{"formula": "ZrNi2Sn", "sg": "P6_3/mmc", "xc": "r²SCAN", "density ρ [g/cm^3]": 8.578, "nearest-neighbor distance averaged over all atoms [angstrom]": 2.611, "lattice parameter a [angstrom]": 4.247, "c [angstrom]": 8.113, "⟨d⟩ from the Sn site to its 6 NNs [angstrom]": 2.560, "measured": "ZrNi2Sn (MnCu2Al type (Heusler), Fm-3m): density = 8.82 g/cm³ (X-ray density, X-ray powder diffraction)"}
{"formula": "Cs3MnI5", "sg": "I4/mcm", "xc": "r2SCAN+U+rVV10", "energy above the hull (EAH) [meV atom⁻¹]": 0.0, "density ρ [g/cm^3]": 4.34, "SOC-corrected formation energy [eV/atom]": -1.485}
{"formula": "B3 beryllium monosulfide", "case": "at a temperature of 300 K", "xc": "r²SCAN", "3rd-order/2nd-order force ratio in percent for thermal displacements with classical statistics": 15, "percent of heat-carrying phonon scattering due to four-phonon processes": 5, "percent of lattice heat conduction due to interband phonon tunneling": 0.00}
{"formula": "LiSrYS3", "sg": "C2/m", "xc": "r²SCAN", "energy above the hull (EAH) [meV atom⁻¹]": 1, "E_coh [eV/atom]": 4.96, "density ρ [g/cm^3]": 3.43}
{"formula": "Ba2ZnSbP", "sg": "P2_1/m", "xc": "r²SCAN", "P rms vibrational amplitude per axis at 0 K [pm]": 5.5, "P rms vibrational amplitude per axis at 300 K [pm]": 11.3, "Zn rms vibrational amplitude per axis at 0 K [pm]": 5.0, "Zn rms vibrational amplitude per axis at 300 K [pm]": 12.0, "Sb rms vibrational amplitude per axis at 0 K [pm]": 4.2, "Sb rms vibrational amplitude per axis at 300 K [pm]": 11.3}
{"formula": "SnV4S8", "sg": "F-43m", "case": "(100) surface, ending in 2 S over 2 S and 2 V, from the bulk band edges", "xc": "HSE", "surface IP [eV]": 6.11}
{"formula": "AgCdGaF6", "sg": "P-31c", "xc": "r²SCAN", "volume per atom [Å³/atom]": 14.4}
{"formula": "HfSi2/Si(001) interface, with interfacial Mo", "xc": "r²SCAN", "interfacial energy [J m-2]": 1.06}
{"formula": "Ti2Te2S", "sg": "P21/m", "xc": "r²SCAN", "Vzz(S) [×10²¹ V/m²]": 1.38, "EFG asymmetry parameter η at the S site": 0.15, "modulus of the sulfur nuclear quadrupole coupling e²Qq/h [MHz]": 2.32, "highest ν_NQR(S) [MHz]": 1.16}
{"formula": "InNbH5", "sg": "Imma", "xc": "PBEsol+DMFT", "largest persistent d-electron local moment in the paramagnet [Bohr magnetons]": 0.542, "maximum instantaneous local moment of a d shell [Bohr magnetons]": 1.793, "quasiparticle mass enhancement 1/Z": 1.631}
{"formula": "ScAsS3", "sg": "Pnma", "case": "conduction-band electrons", "xc": "HSE06+SOC", "maximum power factor divided by relaxation time at 300 K [×10¹⁰ W/(m K² s)]": 24, "maximum power factor divided by relaxation time at 600 K [×10¹⁰ W/(m K² s)]": 36, "maximum power factor divided by relaxation time at 900 K [×10¹⁰ W/(m K² s)]": 44}
{"formula": "Ba2MnAu3Sb4", "sg": "P-4m2", "xc": "r2SCAN+rVV10", "slope of ln(magnetic moment) vs. ln(volume)": 0.28, "bulk modulus (K) [GPa]": 67.2}
{"formula": "chalcopyrite CuTlSe2", "xc": "PET-OMAD-S (machine-learned potential)", "formation energy [eV/atom]": -0.21, "measured": "formation enthalpy = -97.91 kJ/mol, or -0.2537 eV/atom (298 K, EMF with Cu4RbCl3I2 solid electrolyte)"}
{"formula": "La3CuGeS7", "sg": "P6_3", "case": "vacant Cu site (Va_Cu)", "xc": "r2SCAN with HSE06 band edges", "(1+/1-) level relative to the valence band maximum [eV]": 0.26, "(1+/1-) level's depth below the conduction band minimum [eV]": 2.45}
{"formula": "Mg2CdHgS2Se2", "sg": "Pmm2", "xc": "GGA-PBEsol", "lowest ω_opt(Γ) (< 0 if imaginary) [1/cm]": 30.19}
{"formula": "Ba(IO3)2·H2O", "sg": "C2/c", "xc": "r²SCAN", "energy above the hull (EAH) [meV atom⁻¹]": 0.0, "E_coh [eV/atom]": 3.54, "density ρ [g/cm^3]": 4.66, "SOC-corrected formation energy [eV/atom]": -1.105, "measured": "density = 4.657 g/cm³ (monoclinic, 291 K), formation enthalpy = -1337 kJ/mol for Ba(IO3)2(H2O) (monoclinic, 298 K)"}
{"formula": "ZrPt5P", "sg": "P4/mmm", "xc": "r²SCAN", "CIELAB lightness": 79, "CIELAB red-green coordinate a*": 1, "color parameter b*": -1, "CIELAB chroma": 1}
{"formula": "Sc2CoZnC", "sg": "P4/mmm", "xc": "r²SCAN", "electronic DOS at the Fermi energy [per eV per atom]": 0.47}
{"formula": "Rb2TaSeCl5", "sg": "I4mm", "xc": "r2SCAN+rVV10", "valence-band separation Ev1 − Ev2 [eV]": 0.00}
{"formula": "hexagonal MoTe2(0001) deposited on M-LiTa3O8(11-1)", "xc": "r2SCAN+rVV10", "ideal work of separation [J m-2]": 0.328, "minimum interfacial distance [angstrom]": 3.01, "dipole-induced potential shift at the interface [eV]": -0.0630}
{"formula": "VFe2Ni6", "sg": "C2/m", "xc": "r2SCAN+SOC", "V orbital moment for magnetization along the b axis [Bohr magnetons]": -0.011}
{"formula": "CsCuZrTeSe2", "sg": "Cmcm", "xc": "r2SCAN+rVV10", "average Cs Bader charge [e]": 0.79, "average Cu Bader charge [e]": 0.25, "average Zr Bader charge [e]": 1.96, "average Te Bader charge [e]": -0.84, "average Se Bader charge [e]": -1.08}
{"formula": "AgLi2PSe4", "sg": "I-42m", "xc": "LDA", "mh* (harmonic average over directions) [m_e]": 0.890}
{"formula": "La6CuSe5", "sg": "C2/m", "xc": "r2SCAN+rVV10", "electronic DOS at the Fermi energy [per eV per atom]": 0.56}